Measurements on Be2SiO4 (R-3) yield a bulk modulus of 201 GPa.